DFT results

compound  space group  expt.  functional  result
LuSnF7  P21/c  -  HSE06 hybrid DFT  theoretical least direct gap 7.46 eV; theoretical band gap with spin-orbit coupling 7.44 eV
Bi2 O2 S3 Sr2  C2/m, monoclinic  -  HSE06 hybrid DFT  theoretical least direct gap 2.17 eV; theoretical band gap with spin-orbit coupling 1.61 eV; theoretical least direct gap with spin-orbit coupling 1.72 eV
H4 O6 P2 Sr1  P-1, triclinic  -  HSE06+D3  theoretical least direct gap 8.56 eV; density 2.83 g/cm³; energy above competing phases 11 meV/atom
alpha-silver gallate  -  band gap 2.5 eV (3-layer polytype, powder, diffuse reflectance); AgGaO2 (β, cristobalite structure, Pna21): band gap 2.18 eV  HSE06 hybrid DFT  theoretical least direct gap 3.45 eV; theoretical band gap with spin-orbit coupling 2.02 eV; density 7.23 g/cm³; energy above competing phases -36 meV/atom